Simulation summary

Task: estimate the r2SCAN+rVV10 result for Ce(HPO3)2 in P-3m1, No. 164.
Answer: K_0 36 GPa

Task: estimate the r²SCAN result for Nb6CoAl in Pm-3, No. 200.
Answer: K_0 177 GPa

Task: estimate the GGA-PBEsol result for Hf2Nb5 in R-3m, No. 166.
Answer: K_0 154 GPa

Task: estimate the r2SCAN+rVV10 result for ordered CdTe0.25Se0.75 in Pmm2, No. 25.
Answer: K_0 51 GPa

Q: What does r²SCAN give for BaRhIrGa2 in I-4m2, No. 119?
A: The K_0 is 62 GPa.

Q: What does r²SCAN give for TaPt2Be in P4/mmm, No. 123?
A: The K_0 is 249 GPa.

In the lab, TaN (P-6m2) shows a bulk modulus of 369 GPa (powder, synchrotron XRD in a diamond anvil cell to 41 GPa).
Q: What does DFT-LDA give for WC-type TaN?
A: The K_0 is 389 GPa.

Task: estimate the r²SCAN result for Ba8PdAg2Au in P2/m, No. 10.
Answer: K_0 15 GPa

Task: estimate the PET-OMAD-S (machine-learned potential) result for B5N3Sb2 in Imm2, No. 44.
Answer: K_0 81 GPa

Q: What does r²SCAN give for InScO3 in R3c?
A: The K_0 is 181 GPa.

As measured, SrFeO3 (Pm-3m) has a bulk modulus of 146 GPa.
Task: estimate the r2SCAN+U result for cubic perovskite SrFeO3 in Pm-3m.
Answer: K_0 165 GPa

Q: What does r²SCAN give for WCo4Al5 in P4/mmm, No. 123?
A: The K_0 is 192 GPa.

Q: What does r²SCAN give for Ru3AuAl4 in Pmmm?
A: The K_0 is 203 GPa.

Experimentally, TaSi2 (P6422) has a bulk modulus of 192.5 GPa (295 K, resonant ultrasound spectroscopy).
Q: What does r²SCAN give for hexagonal TaSi2?
A: The K_0 is 196 GPa.

Task: estimate the r²SCAN result for PrMn2Si2 in I4/mmm, No. 139.
Answer: K_0 90 GPa

Task: estimate the r²SCAN result for LiMnSi2B12 in Pnma, No. 62.
Answer: K_0 176 GPa

Task: estimate the EAM (force field) result for Co8Pt3 in C2/m.
Answer: K_0 199 GPa

Q: What does r2SCAN+rVV10 give for BiIn4Te3 in I4/mmm, No. 139?
A: The K_0 is 50 GPa.

Q: What does r²SCAN give for Ca5Mg4Rh4 in I4/m, No. 87?
A: The K_0 is 54 GPa.

Task: estimate the r²SCAN result for Cu3VSeS3 in R3m, No. 160.
Answer: K_0 45 GPa

Task: estimate the r²SCAN result for LaCuGa in C2/m, No. 12.
Answer: K_0 59 GPa

Task: estimate the GGA-PBEsol result for MnCoP8 in C2/c, No. 15.
Answer: K_0 150 GPa

Task: estimate the r²SCAN result for ErV2Al20 in Fd-3m, No. 227.
Answer: K_0 102 GPa

Q: What does r²SCAN give for SrNbVO6 in P3, No. 143?
A: The K_0 is 95 GPa.

Task: estimate the r²SCAN result for Mg2AsF in P21/m.
Answer: K_0 41 GPa

Task: estimate the r²SCAN result for Ta4Rh5Zn in P4/mmm, No. 123.
Answer: K_0 238 GPa

Q: What does r²SCAN give for Pd8Cu2Sn in C2/m, No. 12?
A: The K_0 is 174 GPa.

Q: What does SevenNet-l3i5 (machine-learned potential) give for Ru6Pt6CuNi3 in Fmm2, No. 42?
A: The K_0 is 255 GPa.

Task: estimate the r²SCAN result for Sr6Ag2Al in Fmmm, No. 69.
Answer: K_0 20 GPa

Q: What does r²SCAN give for V12P7 in P-6, No. 174?
A: The K_0 is 211 GPa.

Task: estimate the PET-OMAD-S (machine-learned potential) result for MoRuHg in I4mm, No. 107.
Answer: K_0 170 GPa

Q: What does r²SCAN give for CeTb3Se6 in R3, No. 146?
A: The K_0 is 61 GPa.